Within PBEsol + spin-orbit coupling, SrPtIn2 intermetallic (Cmcm, orthorhombic) is found to have an electron phonon coupling lambda of 0.31, a three lowest branches share of lambda of 25 %, a superconducting temperature of 0.00 K, a superconducting temperature anisotropic of 0.00 K, a Sommerfeld coefficient with phonon enhancement of 5.3 mJ/(K² mol of formula units) and a states of both spins at Fermi level of 0.43 per eV per atom.
Within DFT-r2SCAN, Sc2Ni2In intermetallic (P4/mbm, tetragonal) is found to have an electron phonon coupling lambda of 0.28, a three lowest branches share of lambda of 14 %, a superconducting temperature of 0.00 K, a superconducting temperature anisotropic of 0.00 K, a Sommerfeld coefficient with phonon enhancement of 6.9 mJ/(K² mol of formula units) and a states of both spins at Fermi level of 0.46 per eV per atom.
Within PBEsol + spin-orbit coupling, scandium palladium antimonide (ScPd6Sb) (P4/mmm, tetragonal) is found to have an electron phonon coupling lambda of 0.22, a three lowest branches share of lambda of 35 %, a superconducting temperature of 0.00 K, a superconducting temperature anisotropic of 0.00 K, a Sommerfeld coefficient with phonon enhancement of 6.2 mJ/(K² mol of formula units) and a states of both spins at Fermi level of 0.27 per eV per atom.
C1b MnPtSn was studied in DFT-PBEsol, where its electron phonon coupling lambda (carriers by spin, minority) equals 0.32 and its transport electron phonon coupling (carriers by spin, minority) equals 0.34.
Within DFT-r2SCAN, terbium platinum aluminum silicide (Tb2PtAl6Si4) (R-3m, rhombohedral) is found to have an electron phonon coupling lambda of 0.23, a three lowest branches share of lambda of 11 %, a superconducting temperature without 4f moments of 0.00 K, a superconducting temperature anisotropic without 4f moments of 0.00 K, a Sommerfeld coefficient with phonon enhancement of 8.1 mJ/(K² mol of formula units) and a states of both spins at Fermi level of 0.21 per eV per atom.
scandium hafnium boride (ScHfB4) (P6/mmm, hexagonal) was studied in DFT-r2SCAN, where its electron phonon coupling lambda equals 0.27, its three lowest branches share of lambda equals 18 %, its superconducting temperature equals 0.00 K, its superconducting temperature anisotropic equals 0.00 K, its Sommerfeld coefficient with phonon enhancement equals 3.9 mJ/(K² mol of formula units) and its states of both spins at Fermi level equals 0.21 per eV per atom.
Within DFT-r2SCAN, Ca2IrPdZn intermetallic (Imm2, orthorhombic) is found to have an electron phonon coupling lambda of 0.23, a three lowest branches share of lambda of 36 %, a superconducting temperature of 0.00 K, a superconducting temperature anisotropic of 0.00 K, a Sommerfeld coefficient with phonon enhancement of 5.2 mJ/(K² mol of formula units) and a states of both spins at Fermi level of 0.36 per eV per atom.
In the lab, Ir (Fm-3m) shows an electron–phonon coupling constant of 0.34 (by McMillan's formula, inverted McMillan formula from Tc and the Debye temperature) and a superconducting temperature of 0.105 K. Within DFT-r2SCAN, face-centered cubic Ir is found to have an electron phonon coupling lambda of 0.43, a superconducting temperature of 0.58 K, a superconducting temperature anisotropic of 0.64 K, a superconducting temperature by McMillan's formula of 0.63 K, a superconducting temperature by Allen and Dynes formula of 0.64 K and a superconducting gap of 0.088 meV.
Within DFT-PBEsol, Co5Ni4 intermetallic (I4/mmm, tetragonal) is found to have an electron phonon coupling lambda (carriers by spin, minority) of 0.58 and a transport electron phonon coupling (carriers by spin, minority) of 0.63.
Within DFT-r2SCAN, calcium platinum silicide (Ca2Pt3Si) (R-3m, rhombohedral) is found to have an electron phonon coupling lambda of 0.47, a three lowest branches share of lambda of 28 %, a superconducting temperature of 0.80 K, a superconducting temperature anisotropic of 1.2 K, a superconducting temperature by McMillan's formula of 0.95 K and a superconducting temperature by Allen and Dynes formula of 0.97 K.
TiNiIr intermetallic (P63/mmc, hexagonal) was studied in DFT-r2SCAN, where its electron phonon coupling lambda equals 0.40, its three lowest branches share of lambda equals 20 %, its superconducting temperature equals 0.34 K, its superconducting temperature anisotropic equals 0.38 K, its superconducting temperature by McMillan's formula equals 0.39 K and its superconducting temperature by Allen and Dynes formula equals 0.40 K.
ScFe4Ga4Al4 intermetallic (I4/mmm, tetragonal) was studied in DFT-PBEsol, where its electron phonon coupling lambda (carriers by spin, minority) equals 0.41 and its transport electron phonon coupling (carriers by spin, minority) equals 0.42.
Ti5CN4 (Immm) was studied in DFT-r2SCAN, where its electron phonon coupling lambda equals 0.65, its three lowest branches share of lambda equals 26 %, its superconducting temperature equals 7.8 K, its superconducting temperature anisotropic equals 8.1 K, its superconducting temperature by McMillan's formula equals 8.6 K and its superconducting temperature by Allen and Dynes formula equals 8.9 K.
LuAu4 (I4/m) was studied in PBEsol + spin-orbit coupling, where its electron phonon coupling lambda equals 0.22, its three lowest branches share of lambda equals 35 %, its superconducting temperature equals 0.00 K, its superconducting temperature anisotropic equals 0.00 K, its Sommerfeld coefficient with phonon enhancement equals 3.9 mJ/(K² mol of formula units) and its states of both spins at Fermi level equals 0.27 per eV per atom.
Ni5Pt3 intermetallic (P4/mmm, tetragonal) was studied in DFT-PBEsol, where its electron phonon coupling lambda (carriers by spin, minority) equals 0.48 and its transport electron phonon coupling (carriers by spin, minority) equals 0.56.
Within DFT-r2SCAN, spinel CuZr2S4 is found to have an electron phonon coupling lambda of 0.49, a three lowest branches share of lambda of 17 %, a superconducting temperature of 1.2 K, a superconducting temperature anisotropic of 1.3 K, a superconducting temperature by McMillan's formula of 1.4 K and a superconducting temperature by Allen and Dynes formula of 1.4 K.